| formula | symmetry | system | experiment | theory | remark | result |
|---|---|---|---|---|---|---|
| trigonal Yb2O2CN2 | P-3m1 | - | - | r²SCAN and HSE06 | - | ε_inf 3.76; lattice contribution to the static dielectric constant 7.31; n 1.94; optical anisotropy Δn 0.302; reflectance R (hν < E_g) 0.102; electronic polarisability 10.6 Å³ per formula unit |
| orthorhombic oxalonitrile (C2N2) | Pbca | -1% biaxial strain in the (001) plane | C2N2 (Pbca): refractive index 1.462 (film, at 670 nm, 100 K, two-laser interferometry) | G0W0+BSE | - | lowest direct exciton binding energy 3.999 eV; energy of the first bright exciton 6.400 eV; 589 nm refractive index with excitonic contributions included 1.539 |
| trigonal ScCuS2 | P3m1 | native Cu interstitial | - | DD-RSH-CAM | - | ε(+1/0) − E_v 2.24 eV; E_c − ε(+1/0) 0.04 eV |
| Hf2TiN3 | I4/mmm | interstitial H | - | DFT (PBEsol) | - | E_b of one added H atom -1.61 eV; volume occupied by a single inserted H atom 2.9 Å³; change in total magnetization of the cell upon insertion of one H atom 0.00 μB |
| hexagonal La2O3 | P-3m1 | Al on La's site next to Zr on La's site | - | HSE06 hybrid DFT | the host may rearrange around Al_La–Zr_La(+2) | ε(+2/+1) − E_v 0.55 eV; E_c − ε(+2/+1) 4.75 eV |
| 1T-NbS2 | P-3m1 | - | - | r2SCAN meta-GGA | - | plasma frequency anisotropy ω_p,mid/ω_p,max along the principal axes 1; solar absorption efficiency of a flat surface 55 %; visible light transmission (VLT) at 10 nm film thickness 61 %; localized surface plasmon resonance quality factor −ε_1/ε_2 at 633 nm 0.19; power reflection coefficient at 633 nm 46 %; 633 nm reflectivity contrast between light polarizations 34 points |
| tetragonal Zn2AuMn | I4/mmm | - | - | r2SCAN meta-GGA | - | λ_dip (reflectance) 400 nm; reflectance at the dip 40 % |
| trigonal ordered Sc0.6In0.4N | P-3m1 | - | - | r2SCAN meta-GGA | - | volumetric mass density 6.08 g/cc; energy relative to the most stable decomposition products 78 meV/atom; atomization energy per atom 5.35 eV per atom |
| tetragonal HgCs2Ge4Te8 | I-42m | - | - | r²SCAN+rVV10 | - | net spin moment 0.0 Bohr magnetons per atom |
| triclinic C10H12MoO2S4 | P-1 | - | - | r²SCAN+rVV10 | - | enthalpy of formation -0.2 eV per atom |
| rhombohedral Al6Au12Sr | R-3m | - | - | r2SCAN meta-GGA | - | plasma frequency ω_p 5.11 eV; Fermi velocity v_F (rms) 8.41 ×10⁵ m/s; product of electrical resistivity ρ and carrier mean free path λ 16.7 ×10⁻¹⁶ Ω m²; ħω_p,min 4.81 eV; highest plasma frequency ω_p in any direction 5.65 eV; resistivity–mean free path product along the best axis 14.0 ×10⁻¹⁶ Ω m² |
| cubic CoVSi | F-43m | - | - | r2SCAN meta-GGA | - | m*_DOS (electrons) 1.0 m0; effective density of states in the conduction band at 300 K 2.5e+19 per cm³; energy separation to the next conduction band 0.49 eV; effective hole mass 1.1 m0; valence-band density-of-states effective mass 4.6 m0; hole effective density of states (Nv) at 300 K 2.5e+20 per cm³ |